Calculated properties

Task: estimate the DFT (r2SCAN) result for Cu7Ge (space group Fm-3m).
Answer: energy of formation 0.01 eV/atom

Task: estimate the r2SCAN+rVV10 with HSE06 band edges result for I-42d CuInTe2(001) on P-3m1 SrMg2N2(0001).
Answer: valence offset (film less substrate) 0.447 eV and conduction offset (film less substrate) -1.67 eV

Q: What does DFT (r2SCAN) give for ErHfZnSi2 (space group P4/nmm)?
A: The volume is 18.9 Å³/atom.

Q: What does DFT (r2SCAN) give for scheelite-type sodium periodate?
A: The volume is 13.9 Å³/atom.
When it is measured, the volume is 14.18 Å³/atom (diffraction).

Q: What does r2SCAN+rVV10 give for AuInS2 (space group I-42m, No. 121)?
A: The energy above hull is 60 meV/atom, the cohesive energy is 3.60 eV/atom, the density is 6.20 g/cm³ and the formation energy with spin-orbit coupling is -0.440 eV/atom.

Q: What does r2SCAN+rVV10 with HSE06 band edges give for I4/mmm Bi2O2Se(101) on R-3m SrUO4(01-12)?
A: The valence offset (film less substrate) is 2.22 eV.

Task: estimate the r2SCAN+U+rVV10 result for CsTiBr3 (space group C2/m).
Answer: field gradient Vzz (Cs) 3.03 ×10²¹ V/m², field gradient's asymmetry (Cs) 0.16, quadrupole coupling size (Cs) 0.252 MHz and highest NQR line (Cs) 0.054 MHz

Task: estimate the hybrid DFT (HSE06) result for MnSc2TiO6 (space group R3, No. 146).
Answer: theoretical least direct gap 3.70 eV

Q: What does r2SCAN+rVV10 give for Tl2Ca(SeO3)2 (space group C2/m)?
A: The field gradient Vzz (Tl) is 12.5 ×10²¹ V/m², the field gradient's asymmetry (Tl) is 0.89, the field gradient Vzz (Ca) is 2.47 ×10²¹ V/m², the field gradient's asymmetry (Ca) is 0.16, the quadrupole coupling size (Ca) is 2.43 MHz and the highest NQR line (Ca) is 0.520 MHz.

Q: What does r2SCAN with HSE06 band edges give for Sb on Si's site in alpha-Si3N4 (space group P31c) (site 6c at 0.08 0.51 0, in the growth that favours it most)?
A: The formation energy with Fermi level in mid gap is 4.98 eV.

Q: What does DFT (r2SCAN) give for Y12Co5Sn (space group Immm, No. 71)?
A: The states at the Fermi level per eV per atom of its element (Y 4d) is 0.44, the states at the Fermi level per eV per atom of its element (Co 3d) is 0.35, the states at the Fermi level per eV per atom of its element (Sn 5s) is 0.011 and the states at the Fermi level per eV per atom of its element (Sn 5p) is 0.18.

Task: estimate the hybrid DFT (HSE06) result for CsTlVCl6 (space group C2, No. 5).
Answer: theoretical band gap 1.71 eV

Q: What does r2SCAN+rVV10 with HSE06 band edges give for Ni(111) on top of Ca-terminated CaTiO3(010) (orthorhombic perovskite structure)?
A: The electron barrier is 1.00 eV.

Task: estimate the DFT (r2SCAN) result for the KSrCeSbO6(210) surface (space group F-43m, No. 216) (remark: may be polar).
Answer: surface energy 1.25 J/m2

Q: What does DFT (r2SCAN) give for La4Ni2Al5 (space group P2/m, No. 10)?
A: The elastic constant (C46) is -0.2 GPa.

Q: What does r2SCAN+rVV10 shifted to the HSE06 gap give for ordered CdTe0.25S0.75 (space group R3m, No. 160)?
A: The refractive index at 589 nm (across c) is 2.59 and the refractive index at 589 nm (along c) is 2.70.